DFT results

compound, space group, system, method, result, experimental value
tetragonal HfTa2C3, I4/mmm, -, LDA, D(E) averaged from about 0.2 eV below to about 0.2 eV above E_F 0.284 states/eV per atom, -
WCo2Ag, P4/mmm, on the lattice of TaCo2Ag, PBEsol, D(E) averaged from about 0.2 eV below to about 0.2 eV above E_F 1.341 states/eV per atom; average Fermi velocity 2.108 10⁵ m/s; largest local spin magnetic moment μ_spin 0.000 μ_B, -
α-Ti, P63/mmc, -2.4% biaxial strain in the (0001) plane, PBE, D(E) averaged from about 0.2 eV below to about 0.2 eV above E_F 1.097 states/eV per atom; average Fermi velocity 2.502 10⁵ m/s; polarization-averaged intraband plasma energy 3.697 eV; ω_p (basal plane) 3.555 eV; c-axis Drude plasma frequency 3.965 eV; (ρλ)_avg over directions 12.09 10⁻¹⁶ Ω m², unstrained Ti (P63/mmc): plasma energy 2.52 eV (Drude fit by eye to infrared optical constants)
hexagonal Ru3Cu, P-6m2, -, PBE, D(E) averaged from about 0.2 eV below to about 0.2 eV above E_F 0.749 states/eV per atom; average Fermi velocity 5.023 10⁵ m/s, -